Simulation summary

1. tetragonal Rh2SrBP (space group P4/nmm, tetragonal): DFT-r2SCAN atomic volume 17 Å³/atom
2. cubic zirconium(III) nitride: DFT-PBEsol atomic volume 12 Å³/atom; vs observed: volume 11.99 Å³/atom (diffraction)